First-principles data

* Be2C (Fm-3m): r2SCAN, quasi-harmonic to first order, at constant pressure constant-pressure heat capacity C_p at room temperature computed with the r2SCAN functional 39.0 J/(mol K); vs experiment: heat capacity = 41.97 J/(mol K) (ceramic, 302 to 372 K, 2-12 wt% impurities or additions, over 90% dense)
* NiAs-type PtSn, under 4 GPa: PBEsol lowest Γ-point phonon frequency excluding acoustic modes (imaginary reported as negative) 83.42 cm-1, α_V/3 (300 K) 7.873 ×10⁻⁶ K⁻¹, basal-plane linear expansion coefficient α_⊥ at room temperature 8.437 ×10⁻⁶ K⁻¹, linear thermal expansivity along c at room temperature 6.747 ×10⁻⁶ K⁻¹, mean Gruneisen parameter ⟨γ⟩ (300 K) 1.901, C_p at room temperature 49.38 J/(mol K); vs experiment: PtSn (P63/mmc) at ambient pressure: heat capacity = 50.2 J/(mol K) (298.15 K)
* TeSeO₄ (P2₁): a learned potential, harmonic, on a structure that the potential relaxed and DFT didn't upper-to-lower edge frequency ratio of the lowest phonon band gap (machine-learning potential, 1 if no gap) 1.22, zero-point energy from a machine-learned potential 64.8 meV/atom, vibrational entropy at 298 K by a learned potential 135.6 J/(mol K)
* B2 RhGa: PET-OMAD-S (machine-learned potential) α_V/3 (300 K) 12.85 ×10⁻⁶ K⁻¹, mean Gruneisen parameter ⟨γ⟩ (300 K) 2.456, C_p at room temperature 48.70 J/(mol K), entropy at 298.15 K 67.04 J/(mol K)
* Sr₂AgO₂I₂ (I4/mmm), element: O: a learned potential, harmonic, at constant volume, on a structure that the potential relaxed and DFT didn't constant-volume heat capacity C_V at 298 K (MLIP, harmonic approximation) 161.7 J/(mol K)
* potassium zinc arsenide KZnAs (P6₃/mmc): PET-OMAD-S (machine-learned potential) lowest Γ-point phonon frequency excluding acoustic modes (imaginary reported as negative) 45.86 cm-1, α_V/3 (300 K) 28.51 ×10⁻⁶ K⁻¹, basal-plane linear expansion coefficient α_⊥ at room temperature 13.55 ×10⁻⁶ K⁻¹, linear thermal expansivity along c at room temperature 58.44 ×10⁻⁶ K⁻¹, mean Gruneisen parameter ⟨γ⟩ (300 K) 1.787, C_p at room temperature 75.36 J/(mol K)
* Sr-Bi compound SrBi₃ (Pm3̄m): PBEsol lowest Γ-point phonon frequency excluding acoustic modes (imaginary reported as negative) 63.85 cm-1, α_V/3 (300 K) 23.48 ×10⁻⁶ K⁻¹, mean Gruneisen parameter ⟨γ⟩ (300 K) 2.560, C_p at room temperature 105.40 J/(mol K), entropy at 298.15 K 226.04 J/(mol K)
* LiIrIn2 (Fm-3m): PBEsol lowest Γ-point phonon frequency excluding acoustic modes (imaginary reported as negative) 127.8 cm-1, α_V/3 (300 K) 13.38 ×10⁻⁶ K⁻¹, mean Gruneisen parameter ⟨γ⟩ (300 K) 2.040, C_p at room temperature 96.48 J/(mol K), entropy at 298.15 K 145.56 J/(mol K)
* C16 Al₂Cu, under 6 GPa: PET-OMAD-S (machine-learned potential) entropy at 298.15 K 80.67 J/(mol K)
* antifluorite Na₂O, under 2.5 GPa: PET-OMAD-S (machine-learned potential) lowest Γ-point phonon frequency excluding acoustic modes (imaginary reported as negative) 253.0 cm-1, α_V/3 (300 K) 25.79 ×10⁻⁶ K⁻¹, mean Gruneisen parameter ⟨γ⟩ (300 K) 1.691, C_p at room temperature 68.67 J/(mol K), entropy at 298.15 K 72.00 J/(mol K); vs experiment: Na2O (Fm-3m) at ambient pressure: heat capacity = 69.1 J/(mol K) (298 K), standard entropy = 75.1 J/(mol K) (298 K)
* BeThB₂O₆ (Pca2₁): r2SCAN, harmonic first phonon band gap edge ratio from r2SCAN (upper/lower, 1 when there is no gap) 1, zero-point energy (ZPE) calculated with r2SCAN 109.3 meV/atom, r2SCAN vibrational entropy at 298 K 120 J/(mol K)
* NbGa3 (I4/mmm): PET-OMAD-S (machine-learned potential) lowest Γ-point phonon frequency excluding acoustic modes (imaginary reported as negative) 94.03 cm-1, α_V/3 (300 K) 16.04 ×10⁻⁶ K⁻¹, basal-plane linear expansion coefficient α_⊥ at room temperature 15.05 ×10⁻⁶ K⁻¹, linear thermal expansivity along c at room temperature 18.03 ×10⁻⁶ K⁻¹, mean Gruneisen parameter ⟨γ⟩ (300 K) 2.311, C_p at room temperature 98.04 J/(mol K)
* BaMg2Bi2 (C2/m): PBEsol α_V/3 (300 K) 14.39 ×10⁻⁶ K⁻¹, mean Gruneisen parameter ⟨γ⟩ (300 K) 1.274, C_p at room temperature 122.25 J/(mol K), entropy at 298.15 K 216.50 J/(mol K)
* magnesium zinc telluride MgZnTe₂ (P4̄m2): LDA α_V/3 (300 K) 5.532 ×10⁻⁶ K⁻¹, mean Gruneisen parameter ⟨γ⟩ (300 K) 0.580, C_p at room temperature 95.00 J/(mol K), entropy at 298.15 K 157.76 J/(mol K)
* AgAl (P-6m2): PBEsol entropy at 298.15 K 71.22 J/(mol K)
* B1 RbCl, under 0.5 GPa: PET-OMAD-S (machine-learned potential) α_V/3 (300 K) 33.13 ×10⁻⁶ K⁻¹, mean Gruneisen parameter ⟨γ⟩ (300 K) 1.554, C_p at room temperature 51.20 J/(mol K), entropy at 298.15 K 93.68 J/(mol K); vs experiment: RbCl (Fm-3m) at ambient pressure: heat capacity = 52.4 J/(mol K) (298.15 K, evaluated compilation); RbCl (NaCl type, Fm-3m) at ambient pressure: linear thermal expansion coefficient = 36 10⁻⁶/K; RbCl (cubic, Fm-3m) at ambient pressure: standard entropy = 96 J/(mol K) (298 K); RbCl (rock salt, Fm-3m) at ambient pressure: Grüneisen parameter = 1.606 (295 K)
* Zr-Zn-Ga compound ZrZnGa₂ (P4/mmm): r2SCAN, harmonic first phonon band gap edge ratio from r2SCAN (upper/lower, 1 when there is no gap) 1, zero-point energy (ZPE) calculated with r2SCAN 28.9 meV/atom, r2SCAN vibrational entropy at 298 K 136.0 J/(mol K)
* KNaAl2Si6O16 (P1): a learned potential, harmonic, at constant volume, on a structure that the potential relaxed and DFT didn't constant-volume heat capacity C_V at 298 K (MLIP, harmonic approximation) 406 J/(mol K)
* fluorite CaF₂, under 16 GPa: PET-OMAD-S (machine-learned potential) lowest Γ-point phonon frequency excluding acoustic modes (imaginary reported as negative) 347.2 cm-1, α_V/3 (300 K) 8.949 ×10⁻⁶ K⁻¹, mean Gruneisen parameter ⟨γ⟩ (300 K) 1.446, C_p at room temperature 62.07 J/(mol K), entropy at 298.15 K 55.71 J/(mol K); vs experiment: CaF2 (Fm-3m) at ambient pressure: linear thermal expansion coefficient = 19 10⁻⁶/K (approximate), standard entropy = 68.87 J/(mol K); CaF2 (fluorite, Fm-3m) at ambient pressure: Grüneisen parameter = 1.7, heat capacity = 67.03 J/(mol K) (298 K)
* rock-salt BaSe (Fm-3m): PBE α_V/3 (300 K) 15.56 ×10⁻⁶ K⁻¹, mean Gruneisen parameter ⟨γ⟩ (300 K) 1.530, C_p at room temperature 50.08 J/(mol K), entropy at 298.15 K 93.62 J/(mol K); vs experiment: standard entropy = 89.6 J/(mol K) (298 K)
* potassium cobalt telluride KCoTe₂ (P3̄m1), element: Te: a learned potential, harmonic, at constant volume, on a structure that the potential relaxed and DFT didn't constant-volume heat capacity C_V at 298 K (MLIP, harmonic approximation) 95.6 J/(mol K)
* BaPbTeO₆ (P312): PBEsol, harmonic PBEsol highest phonon frequency ω_max 649 cm-1, largest imaginary phonon frequency from PBEsol (shown as negative, 0 if none) 0 cm-1, lowest zone-centre optic phonon wavenumber calculated with PBEsol (negative when imaginary) 88 cm-1, vibrational heat capacity at 298 K from PBEsol harmonic phonon calculations 177.3 J/(mol K), mean vibration frequency ⟨ω⟩ of tellurium atoms with the PBEsol functional 234 cm-1, 1D u_rms (Te, 298 K, PBEsol) 0.088 Å
* rock-salt NaF (Fm3̄m): PET-OMAD-S (machine-learned potential) α_V/3 (300 K) 34.98 ×10⁻⁶ K⁻¹, mean Gruneisen parameter ⟨γ⟩ (300 K) 1.621, C_p at room temperature 47.72 J/(mol K), entropy at 298.15 K 52.32 J/(mol K); vs experiment: linear thermal expansion coefficient = 36 10⁻⁶/K (NaCl type), Grüneisen parameter = 1.51 (NaCl structure, from thermal data), heat capacity = 46.85 J/(mol K) (298 K), standard entropy = 51.3 J/(mol K) (villiaumite)
* NbVN2 (P-6m2): PET-OMAD-S (machine-learned potential) entropy at 298.15 K 54.24 J/(mol K)